Simulation summary

crystal	space group	system	experiment	method	remark	result
GdWB4	#55	-	-	r2SCAN meta-GGA	-	magnetic moment per atom 1.2 Bohr magnetons per atom
Yb3PbC	#221	-	-	DFT-LDA	-	electronic DOS in a window of about ±0.2 eV centered on the Fermi energy 4.018 states/eV per atom
Rh2SnS3	P-3m1	-	-	r2SCAN meta-GGA	-	unscreened plasma energy of the conduction electrons 1.61 eV; minimum unscreened plasma energy over polarizations 1.54 eV; lowest bulk plasmon energy 20.56 eV; solar absorptance at zero transmittance 50 %; visible light transmission (VLT) through a 10 nm film 26 %; width of the hyperbolic frequency range 0.00 eV
AgCu2Sn4	C2/m	-	-	PET-OMAD-S (machine-learned potential)	-	formation energy 0.0 eV atom⁻¹
B20 PdGa	-	-	volume 14.68 Å³/atom (295 K, diffraction)	PBE0	-	mean atomic volume 15 Å^3/atom
K2EuI4	Pbam	-	-	r2SCAN+rVV10	-	E_VBM − E_VBM(opposite spin) 2.71 eV; E_CBM(opposite spin) − E_CBM 0.34 eV
Y4Co2Zn3	#10	-	-	r2SCAN meta-GGA	-	magnetization 0.084 T; spin polarisation at the Fermi level -3 %
monoclinic ZrO2	P21/c	Ge on Zr's site next to Si on Zr's site	-	HSE06 hybrid DFT	a level of Ge_Zr–Si_Zr may be missing; shallow levels aren't counted	highest stable q 1 e
crednerite CuMnO2	-	-	density 5.49 g/cm³ (crednerite, calculated from cell)	r2SCAN+U	-	ρ 5.40 g/cm³; energy above the convex hull of competing phases -17 meV atom⁻¹
KMnCrCl5	#15	-	-	r2SCAN+U+rVV10	-	mean atomic volume 26 Å^3/atom
Nb3MoCo2Cu2	#99	-	-	SevenNet-l3i5 (machine-learned potential)	without LO-TO splitting	highest Γ-point phonon frequency 246 cm-1
Mo3Ir	Pm-3n	(221) surface	-	DFT (PBEsol)	-	specific surface energy 3.2 J/m²
C7H6ClNO5	#2	-	volume 10.83 Å³/atom (118 K, diffraction)	r2SCAN+rVV10	-	mean atomic volume 10 Å^3/atom
Rb2NpO4(O2)	#71	-	-	r2SCAN shifted to the HSE06 gap	-	real part of the refractive index for E ∥ a at 589 nm 1.65; refractive index n along [010] at λ = 589 nm 1.88; RI at 589 nm (along c) 1.87
CoSeO3·H2O	#14	-	-	r2SCAN+U+rVV10 and HSE06	-	static dielectric constant 6
ferroelectric LiNbO3	R3c	-	formation enthalpy -2.782 eV/atom (rhombohedral, powder, 298 K, oxide melt solution calorimetry with thermochemical cycle)	HSE06 hybrid DFT	-	formation energy -2.7 eV atom⁻¹